Within DFT (r2SCAN), Hf5P7Pd9 [No. 38] is found to have a shear modulus μ of 54.1 GPa, a Young modulus of 146 GPa, a lateral contraction ratio ν of 0.35, a theoretical density of 10.5 g cm⁻³, an incompressibility K of 160 GPa and a universal anisotropy index A^U of 0.32.
A neutral O vacancy (3-fold site) in SrAlVO5 [C2/c] (32-atom cell) was studied in r²SCAN+D3(BJ), where its computed gap between the highest occupied and lowest unoccupied levels equals 0.790 eV.
A K antisite on the Cd site in Cd2K3O6Sb [No. 12] was studied in r²SCAN with HSE06 band edges (remark: further charges may be stable), where its ZPL position for electron capture by a center of charge 0 equals 2.42 eV, its reorganization energy for electron capture by the q = 0 defect equals 0.93 eV, its mean phonon energy ħω for electron capture at q = 0 equals 49 meV, its S (Huang–Rhys, lower bound) for e⁻ capture at q = 0 equals 19.0, its classical energy barrier to non-radiative electron capture by the defect in charge state 0 equals 0.60 eV and its emission maximum assuming radiative electron capture by a center of charge 0 equals 1.49 eV.
InNbPt [No. 189] was studied in MACE-MPA-0 (machine-learned potential), where its formation enthalpy equals -0.32 eV/atom.
Within r²SCAN+U, Cu3NiF6 [P-1] is found to have an averaged Cu self-IFC of 152 N/m, an averaged Ni self-IFC of 224 N/m and an averaged F self-IFC of 110 N/m.
Within DFT (r2SCAN), Cu2FeTi3S8 [R-3m] is found to have a magnetic moment per atom of 0.00 μ_B/atom.
Within r²SCAN+rVV10 shifted to the HSE06 gap, Rb2HfSeS2 [Cmcm] is found to have a refractive index n (λ → ∞) of 2.12, an ε_inf of 4.47, a refractive index n (λ = 589 nm) of 2.25, a Δn (long-wavelength limit) of 0.133, a birefringence at 589 nm of 0.229 and a direct absorption onset at α = 1 μm⁻¹ of 2.74 eV.
Nb2VMn5B2 [P4/mbm] was studied in DFT (r2SCAN), where its electron occupation of the 2p subshell per boron atom equals 2.8 and its mean energy of the filled boron 2p states measured from the Fermi level equals -3.88 eV.
Within PBE+D3, Na2O11Ta4 [No. 167] is found to have a formation enthalpy of -2.77 eV/atom.
Within DFT (r2SCAN), Ir2Mg2RuY3Zn [No. 38] is found to have an elastic tensor component C44 of 41.4 GPa, an elastic tensor component C55 of 58.0 GPa and an elastic tensor component C66 of 52.4 GPa.
AlLi2S4Sc(100) surface [No. 5] was studied in DFT (r2SCAN), where its γ_surf equals 0.51 J/m2.
AuBa2InO4 [No. 123] was studied in r²SCAN + spin-orbit coupling, where its valence-band spin splitting equals 0.00 meV, its valence-band spin-splitting coefficient α equals 0.00 eV Å, its conduction-band spin splitting equals 0.00 meV and its CB spin-splitting coefficient α equals 0.00 eV Å.
NaCdPO4 [I-4] (+3% biaxial strain in the (100) plane) was studied in DFT-PBEsol, where its E_strain equals 5.817 meV atom⁻¹ and its mean in-plane stress (negative in compression) equals 1.992 GPa.
Within r²SCAN+rVV10, orthorhombic CaCsI3 [No. 62] is found to have a modulus of the calcium nuclear quadrupole coupling e²Qq/h of 0.218 MHz and a maximum calcium nuclear quadrupole resonance (NQR) frequency of 0.044 MHz.
GaSrZn(100) surface [No. 44] (film thickness 9.2 Å) was studied in hybrid DFT (HSE06) (remark: doubtful: it includes the strain energy of another functional's geometry), where its γ_surf equals 0.86 J/m2.
Ba3Cu2Mg2P4 [No. 164] was studied in DFT (r2SCAN), where its avg. Bader vol. (Ba) equals 26.5 Å3, its avg. Bader vol. (Mg) equals 6.6 Å3, its avg. Bader vol. (Cu) equals 17.6 Å3 and its avg. Bader vol. (P) equals 34.4 Å3.
Within hybrid DFT (HSE06), a random solid solution of CuGa0.25B0.75S2 [No. 122] is found to have a computed band gap with SOC of 2.84 eV.
YZr3N4 [R-3m] (spin-orbit: if heavy) was studied in linear response in r²SCAN, where its λep equals 0.70.
Within r²SCAN+rVV10, AmO2(H2AsO4)2·H2O [C2/c] is found to have a minimum hydrogen–oxygen bond distance d_min of 0.97 Å, a minimum arsenic–oxygen bond distance d_min of 1.67 Å and a minimum americium–oxygen bond distance d_min of 1.73 Å.
Hg5S2Te4Zn [No. 156] (+2% uniaxial deformation along [1-100], cell otherwise fixed) was studied in DFT (r2SCAN), where its ⟨dNN⟩ equals 2.661 Å, its minimum first-shell distance around Hg equals 2.553 Å and its longest Hg bond length in the first coordination shell equals 2.843 Å.
Experiment gives BN (P63/mmc) a volume of 9.04 Å³/atom (diffraction). Within r²SCAN+rVV10, h-BN [No. 194] is found to have an average volume per atom of 8.8 Å³ per atom.
Eu2GeMoO8 [No. 82] was studied in DFT (r2SCAN), where its average volume per atom equals 12.5 Å³ per atom.
Sm on Zn's site in ZnAl2Se4 [I-4] was studied in r²SCAN with HSE06 band edges, where its number of unpaired electrons outside 4f shells in charge state +1 equals 0.00, its number of unpaired electrons outside 4f shells in charge state 0 equals 1 and its number of unpaired electrons outside 4f shells in charge state -1 equals 0.00.
Within r²SCAN+U+rVV10, Br6CrKTl2 [No. 148] is found to have a valence band effective density of states Nv at 300 K of 2.4e+19 cm⁻³, an E(VB) − E(VB−1) in the spin channel of the valence-band maximum of 0.25 eV and an energy spacing ΔE between the α- and β-spin valence-band tops of 0.23 eV.
Within hybrid DFT (HSE06), a silicon–nitrogen divacancy in sinoite (N2OSi2) (remark: v_N–v_Si can rearrange into a lower defect; v_N(0) can rearrange into a lower defect; v_N can rearrange into a lower defect; v_Si can rearrange into a lower defect) is found to have a binding energy of the complex (isolated defects minus complex) for neutral defects of 4.80 eV.
BiGaPd2Zr2 [No. 122] was studied in DFT (r2SCAN), where its averaged Zr self-IFC equals 158 N/m, its averaged Pd self-IFC equals 149 N/m, its averaged Ga self-IFC equals 99 N/m and its averaged Bi self-IFC equals 161 N/m.
AsCuO6Rh [No. 163] was studied in DFT (r2SCAN), where its mean phonon frequency ⟨ω⟩ for Cu atoms equals 176 cm-1, its mean phonon frequency ⟨ω⟩ for Rh atoms equals 273 cm-1, its mean phonon frequency ⟨ω⟩ for As atoms equals 260 cm-1 and its mean phonon frequency ⟨ω⟩ for O atoms equals 469 cm-1.
CrMoNi6 [No. 69] was studied in DFT (r2SCAN), where its electron occupation of the 4d subshell per molybdenum atom equals 5.4, its mean energy of the filled molybdenum 4d states measured from the Fermi level equals -3.33 eV, its electron occupation of the 3d subshell per chromium atom equals 5.1, its mean energy of the filled chromium 3d states measured from the Fermi level equals -2.33 eV, its electron occupation of the 3d subshell per nickel atom equals 8.8 and its mean energy of the filled nickel 3d states measured from the Fermi level equals -2.12 eV.
LaPd5Sn [No. 123] was studied in DFT (r2SCAN), where its volume-normalized absorption cross section of a small nanosphere in water (400–700 nm) equals 16 μm²/μm³ and its volume-normalized absorption cross section of a small nanosphere in water (700–1350 nm) equals 4.4 μm²/μm³.
Within isotropic Eliashberg theory in r²SCAN, GaGeNb6 [No. 200] is found to have an isotropic Migdal–Eliashberg critical temperature of 28.9 K.
A H interstitial in Cu2MgS3SeSi [No. 8] (in the growth environment that most promotes this defect) was studied in r²SCAN with HSE06 band edges, where its E_f(q = +1, EF = E_VBM) equals 0.89 eV, its E_f(q = 0, EF = E_VBM) equals 1.90 eV and its E_f(q = -1, EF = E_VBM) equals 3.27 eV.
BaPSn [No. 129] was studied in r²SCAN+rVV10, where its average volume per atom equals 32.1 Å³ per atom.